Calculated properties

* Eu2Pd6Si (R-3m): DFT (r2SCAN) average volume per atom 18.1 Å³ per atom
* Y8Mg2In (C2/m): DFT (r2SCAN) average volume per atom 29.8 Å³ per atom
* Sr2Zn2(SO4)3S (P-1), no spin: DFT (r2SCAN) average volume per atom 14.3 Å³ per atom
* ZnTl3AsSe4 (P1), +1% biaxial strain in the (001) plane: hybrid DFT (HSE06) average volume per atom 29.8 Å³ per atom
* K2ZnPb (Cmcm): DFT (r2SCAN) average volume per atom 36.4 Å³ per atom
* Sr2NCl (R-3m): DFT (r2SCAN) average volume per atom 23.0 Å³ per atom [experiment: volume = 22.81 Å³/atom (diffraction)]
* Zr3S4Te2 (P3m1): rev-vdW-DF2 average volume per atom 25.1 Å³ per atom
* Hf5Sb4 (P63/mcm): DFT (r2SCAN) average volume per atom 21.6 Å³ per atom
* WNi2Pt (Pnma): DFT (r2SCAN) average volume per atom 12.8 Å³ per atom
* Cs2SnBr2I2 (I4/mmm): hybrid DFT (HSE06) average volume per atom 47.5 Å³ per atom
* As2O2Se (I4/mmm): vdW-DF-cx average volume per atom 14.7 Å³ per atom
* ErNi2P2 (I4/mmm): DFT (r2SCAN) average volume per atom 13.7 Å³ per atom
* NbPd2 (Immm): SevenNet-l3i5 (machine-learned potential) average volume per atom 16.1 Å³ per atom
* orthorhombic Ba2SiO4 (Pnma): DFT (r2SCAN) average volume per atom 16.0 Å³ per atom [experiment: volume = 15.84 Å³/atom (diffraction)]
* Co3IrPt8 (C2/m): HISS average volume per atom 14.5 Å³ per atom
* WV2B6 (P6/mmm): DFT (PBEsol) average volume per atom 8.0 Å³ per atom